Computed values

Pt2Ta in P-3m1 / r²SCAN / volume per atom 16.1 Å³ per atom; vs experiment: Pt2Ta (Cmcm): volume = 15.90 Å³/atom (diffraction)
AlTaGe in F222 / r²SCAN / elastic modulus c44 60.3 GPa / elastic modulus c55 49.2 GPa / elastic modulus c66 107 GPa
Ru6LuP4 in P-6m2, start: PBEsol / G0W0@PBEsol / τ_e at 2 eV (G₀W₀, PBEsol starting point) 7.9 fs / PBEsol+G₀W₀ inelastic mean free path (IMFP) of 2 eV electrons 1.3 nm / G0W0/PBEsol hot-hole lifetime at 2 eV 3.7 fs / hole IMFP at 2 eV from PBEsol-based G0W0 0.7 nm / PBEsol+G₀W₀ inelastic mean free path (IMFP) of 5 eV electrons 0.9 nm
Y6NiSi2 in P-62m / LAK / density of electronic states g(E) within roughly 0.4 eV on either side of the Fermi level 1.141 states/eV per atom
CaMnRuGe2 in I-4m2 / r²SCAN / shear modulus G 54 GPa / elastic modulus (E) 136 GPa
AlMoV in P3m1 / r²SCAN / bulk elastic modulus 192 GPa
Cu2O3H3Cl in P21/m, at 300 K / r²SCAN+rVV10 / median v_g of heat-carrying phonons 2.6 km/s / thermal-conductivity-weighted median phonon lifetime 7.3 ps
RuTi2Hf in Immm / r²SCAN / shear modulus G 80.7 GPa / elastic modulus (E) 205 GPa / ν 0.27 / density 9.17 g/cm^3 / bulk modulus 150 GPa / A^U 0.08
Al2AgPr in R-3m / r²SCAN / density 6.05 g/cm^3 / formation energy ΔE_cp relative to the most competing phases 16 meV per atom / N(E_F) 0.55 per eV per atom
Al3Rh3Ni2PdZn3 in Imm2 / r²SCAN (remark: doubtful: the cell is unstable against strain in DFT) / bulk elastic modulus 187 GPa
C10H18O4 in P-1 / r²SCAN+rVV10 / effective mass of holes in the [1−10] direction 14 m_e
Co8H in R-3m / r²SCAN / net magnetization 0.00 μB/atom
PdIr2Ta in P4/mmm / r²SCAN / imaginary part of the interband dielectric function at 0.5 eV 21 / imaginary part of the interband dielectric function at 0.75 eV 29 / imaginary part of the interband dielectric function at 1 eV 34 / imaginary part of the interband dielectric function at 1.25 eV 30 / imaginary part of the interband dielectric function at 1.5 eV 27 / imaginary part of the interband dielectric function at 2 eV 32
Cu2Er2O5 in Pna21 / r²SCAN / shear modulus G 56.9 GPa / elastic modulus (E) 150 GPa / ν 0.32 / density 7.86 g/cm^3 / bulk modulus 138 GPa / A^U 0.39
chalcopyrite AgGaTe2 (110) covered by hexagonal Be (0001) / r²SCAN+rVV10 / shortest interfacial contact distance 2.35 Å / interfacial dipole 1.03 eV
AlTa2HfC2 in P63/mmc / r²SCAN / hafnium 5d occupation number per atom 2.9 / tantalum 5d occupation number per atom 3.9 / centroid of the occupied Ta 5d PDOS (E_F = 0) -3.29 eV / aluminum 3p occupation number per atom 2.2 / centroid of the occupied Al 3p PDOS (E_F = 0) -3.22 eV / carbon 2p occupation number per atom 3.3